At the an optimally tuned hybrid level, NaLi3TiO4 (space group Fmm2) shows a calculated band gap of 7.68 eV. According to PBEsol, cubic perovskite rubidium zinc fluoride (space group Pm-3m) has an electron effective mass of 0.42 m_0. At the PBE level, orthorhombic TiGa<sub>2</sub>O<sub>5</sub> (space group Cmcm) shows a density ρ of 4.82 g/cc, a decomposition energy (negative if stable) of 39 meV per atom and a cohesive energy E<sub>c</sub> of 5.51 eV/atom. According to r²SCAN+rVV10, tetragonal Cu<sub>3</sub>PO<sub>4</sub> (copper(I) phosphate) (space group I-42m) (non-spin-polarized) has a density ρ of 5.39 g/cc, a cohesive energy E<sub>c</sub> of 4.63 eV/atom and a total DOS at the Fermi energy of 0.10 per eV per atom. At the r²SCAN+rVV10 level, triclinic Eu(OH)<sub>3</sub> (europium(III) hydroxide) (space group P-1) shows a density ρ of 5.32 g/cc, a decomposition energy (negative if stable) of 10 meV per atom and a cohesive energy E<sub>c</sub> of 4.44 eV/atom. Experimentally, Eu(OH)3 (P63/m) has a density of 5.37 g/cm³. According to PBEsol, V<sub>As</sub><sup>0</sup> (next to 3 Ga and 1 In) in monoclinic Ga<sub>2</sub>In<sub>3</sub>PAs<sub>4</sub> (space group Cm) (30 atoms per supercell) has an average outward displacement of the defect's nearest neighbors of -0.179 Å and a maximum host-atom displacement Δr<sub>max</sub> of 0.675 Å. According to r²SCAN+rVV10, monoclinic MoK<sub>2</sub>O<sub>3</sub>Se (space group C2/m) has a volume per atom of 20.8 Å^3/atom. At the HSE06 level, monoclinic Li<sub>2</sub>CuCl<sub>4</sub> (lithium tetrachlorocuprate) (space group C2/m) shows a calculated band gap of 2.98 eV. According to r²SCAN+rVV10, trigonal Ag<sub>9</sub>Te (space group P3) (non-spin-polarized) has a volume per atom of 19.2 Å^3/atom. According to GLLB-SC, Ge5Si (space group I-4m2) has a calculated band gap of 0.38 eV. At the PBE level, ZnSe (zinc(II) selenide) shows a volume per atom of 23.5 Å^3/atom. Experimentally, it has a volume of 22.55 Å³/atom (diffraction). At the r²SCAN level, orthorhombic Fe<sub>2</sub>LaH<sub>7</sub> (space group Pmma) shows a density ρ of 5.34 g/cc, a decomposition energy (negative if stable) of 68 meV per atom, a cohesive energy E<sub>c</sub> of 3.21 eV/atom and a total DOS at the Fermi energy of 0.14 per eV per atom.